DFT results

Calculations on orthorhombic HfO3Sr (Pnma) with PBE yield an energy of formation of -3.33 eV per atom. As measured, it has a formation enthalpy of -1784 kJ/mol (298 K, Kubaschewski's thermochemical tables).
Calculations on C3Ca3Se (Cmmm) with r2SCAN yield an electron density of states mass of 0.59 m_e, an effective density of conduction states at 300 K of 1.1e+19 per cm³, a distance to the next conduction band of 1.29 eV, a hole mass of 1.0 m_e, a hole density of states mass of 1.2 m_e and an effective density of valence states at 300 K of 3.3e+19 per cm³.
Calculations on ordered In1.25Ga0.75O3 (P6_3/mmc) with HSE06 yield a volume of 11.9 Å³ per atom.
Calculations on interstitial H in delafossite CuScO2 (R-3m) with r2SCAN with HSE06 band edges yield a zero phonon line (hole capture at charge -1) of 2.13 eV, a relaxation energy (hole capture at charge -1) of 0.47 eV, a mean phonon energy (hole capture at charge -1) of 61 meV, a lower bound on the Huang Rhys factor (hole capture at charge -1) of 7.6, a classical barrier to nonradiative capture (hole capture at charge -1) of 1.48 eV and an emission peak if radiative (hole capture at charge -1) of 1.66 eV.
With HSE06 + spin-orbit coupling, we obtain for Ag2BaS2Se2Sn (C2) a undoped conductivity over relaxation time (600 K) of 5.8e-05 ×10¹⁸ per Ω m s and a undoped conductivity over relaxation time (900 K) of 0.0037 ×10¹⁸ per Ω m s.
Calculations on a Mg interstitial in corundum-type Mg4Nb2O9 with r2SCAN with HSE06 band edges (remark: further charges may be stable) yield a zero phonon line (hole capture at charge +1) of 4.21 eV, a relaxation energy (hole capture at charge +1) of 0.40 eV, a mean phonon energy (hole capture at charge +1) of 76 meV, a lower bound on the Huang Rhys factor (hole capture at charge +1) of 5.3, a classical barrier to nonradiative capture (hole capture at charge +1) of 9.07 eV and an emission peak if radiative (hole capture at charge +1) of 3.81 eV.
Calculations on C on the As site in AsBBa3O3 (P6_3/mmc) with r2SCAN with HSE06 band edges yield a transition level below conduction band (+2/+1) of 2.17 eV, a transition level above valence band (0/-1) of 1.35 eV and a transition level below conduction band (0/-1) of 0.94 eV.
Calculations on Al6Ga3Hf2Zr (Fmmm) (at 2 GPa) with PET-OMat-S (machine-learned potential) yield a lowest optical phonon at the zone centre (negative if imaginary) of 68.66 cm⁻¹.
Calculations on Fe3Ni6Zn (P2_1/m) with r2SCAN yield a field gradient Vzz (Zn) of -0.67 ×10²¹ V/m², a field gradient's asymmetry (Zn) of 0.92, a quadrupole coupling size (Zn) of 1.97 MHz and a highest NQR line (Zn) of 0.529 MHz.
Calculations on PtWZr2 (P4/mmm) with r2SCAN yield an absorption of a small sphere in water (400 to 700 nm) of 12 μm²/μm³ and an absorption of a small sphere in water (700 to 1350 nm) of 4.4 μm²/μm³.
With QSGW, we obtain for In3SbAs2 (Cmc21) a calculated band gap of 0.48 eV.
With r2SCAN, we obtain for IrPd2Y4 (R-3m) a permittivity at 633 nm (ε1) of -3.4 and a permittivity at 633 nm (ε2) of 12.
With MACE-MPA-0 (machine-learned potential), we obtain for AlC2MoTi2 (P3m1) a lowest optical phonon at the zone centre (negative if imaginary) of 59.75 cm⁻¹.
With HSE06 + spin-orbit coupling, we obtain for electrons as charge carriers in Ba3F2N2Sr (Cm) a Seebeck coefficient at 900 K (doping 1e+18 per cm³) of -672 μV/K, a Seebeck coefficient at 900 K (doping 1e+19 per cm³) of -474 μV/K, a Seebeck coefficient at 900 K (doping 1e+20 per cm³) of -279 μV/K and a Seebeck coefficient at 900 K (doping 1e+21 per cm³) of -106 μV/K.
With HSE06 + spin-orbit coupling, we obtain for p-type carriers in orthorhombic PdS2 a Seebeck coefficient at 900 K (doping 1e+18 per cm³) of 272 μV/K, a Seebeck coefficient at 900 K (doping 1e+19 per cm³) of 423 μV/K, a Seebeck coefficient at 900 K (doping 1e+20 per cm³) of 239 μV/K and a Seebeck coefficient at 900 K (doping 1e+21 per cm³) of 76 μV/K.
With r2SCAN, we obtain for KTlCrO4 (Cmcm) a field gradient Vzz (K) of -1.60 ×10²¹ V/m², a field gradient's asymmetry (K) of 0.77, a quadrupole coupling size (K) of 2.34 MHz, a highest NQR line (K) of 1.28 MHz, a field gradient Vzz (Tl) of -3.49 ×10²¹ V/m² and a field gradient's asymmetry (Tl) of 0.03.